Calculated properties

[r2SCAN+rVV10] YAsO3 (Pna2_1): V/N = 13.6 Å³ per atom
[r2SCAN+rVV10] K3LiNp2Se6 (C2/m): V/N = 28.6 Å³ per atom
[DFT (LDA)] Cd2Hg2SSeTe2 (Amm2): V/N = 29.6 Å³ per atom
[DFT (r2SCAN)] NiAs-type AuSn, -1.2% equibiaxial strain in (0001): V/N = 22.6 Å³ per atom [observed: unstrained AuSn (P63/mmc): volume 22.35 Å³/atom (diffraction)]
[r2SCAN+U] Ba2MnRhO6 (Fm-3m): V/N = 12.7 Å³ per atom
[r2SCAN+rVV10] CoMoSe4 (P-3m1): V/N = 19.9 Å³ per atom
[r2SCAN+D4] chromium heminitride (P-31m): V/N = 10.2 Å³ per atom [observed: volume 9.97 Å³/atom (diffraction)]
[HSE06+D3(BJ)] Sr2GaAl (R3m): V/N = 33.6 Å³ per atom
[rev-vdW-DF2] PSCl (P3m1): V/N = 20.3 Å³ per atom
[DFT (r2SCAN)] Zn0.933Pb0.067S (F-43m), randomly mixed alloy (remark: The cell didn't keep the structure that is given, since its atoms moved up to 1.1 Å from their sites, so its values are those of a distorted form): V/N = 20.3 Å³ per atom
[r2SCAN+rVV10] In3I2Cl (I4/mmm): V/N = 37.7 Å³ per atom
[hybrid DFT (HSE06)] Ti2RuSi2 (C2/m): V/N = 14.5 Å³ per atom
[r2SCAN+D3(BJ)] C17Fe5NiO16 (P-1) (remark: doubtful: the cell isn't fully relaxed): V/N = 14.4 Å³ per atom [observed: volume 15.32 Å³/atom (296 K, diffraction)]
[DFT (r2SCAN)] bcc elemental iron: V/N = 11.8 Å³ per atom [observed: volume 11.84 Å³/atom (diffraction)]
[DFT (r2SCAN)] Tb2MgIr2 (C2/c): V/N = 21.2 Å³ per atom
[hybrid DFT (HSE06)] Li4Ti5O12 (C2/c): V/N = 10.3 Å³ per atom
[DFT (r2SCAN)] Sr2PdGa3Sn4 (P-4m2): V/N = 25.4 Å³ per atom
[r2SCAN+rVV10] stannous selenide (P2_1/m): V/N = 26.8 Å³ per atom [observed: SnSe (Fm-3m): volume 27.27 Å³/atom (diffraction)]
[DFT-PBEsol] EuRhAl4SiGe (I4/mmm): V/N = 17.9 Å³ per atom
[r2SCAN+D3(BJ)] HfSnS4 (P3m1): V/N = 22.8 Å³ per atom
[DFT (r2SCAN)] Mg8Pt2Bi3 (Cmmm): V/N = 23.4 Å³ per atom
[DFT (r2SCAN)] Na2InAsIBr5 (P1): V/N = 32.9 Å³ per atom
[DFT (r2SCAN)] AuIn3O6 (P-1): V/N = 12.4 Å³ per atom
[rVV10] SnCl3 (C2/m), at a pressure of 6 GPa (remark: doubtful: the cells may differ in a second way, such as a distortion that only some of them made, so their differences needn't come from the stated change): V/N = 23.6 Å³ per atom